Computed values

- PtCu3 (R-3m, No. 166): r²SCAN+D3(BJ)-ATM formation energy per atom -0.05 eV atom⁻¹ [observed: PtCu3 (Pm-3m): formation enthalpy -43.19 kJ/mol (powder, direct synthesis calorimetry)]
- MnNi3 (I4/mmm, No. 139): r²SCAN formation energy per atom -0.17 eV atom⁻¹
- Ag2HfVO5 (P4/nmm, No. 129): r²SCAN+U formation energy per atom -2.08 eV atom⁻¹
- Ti2AlSn (I-4m2): r²SCAN formation energy per atom -0.37 eV atom⁻¹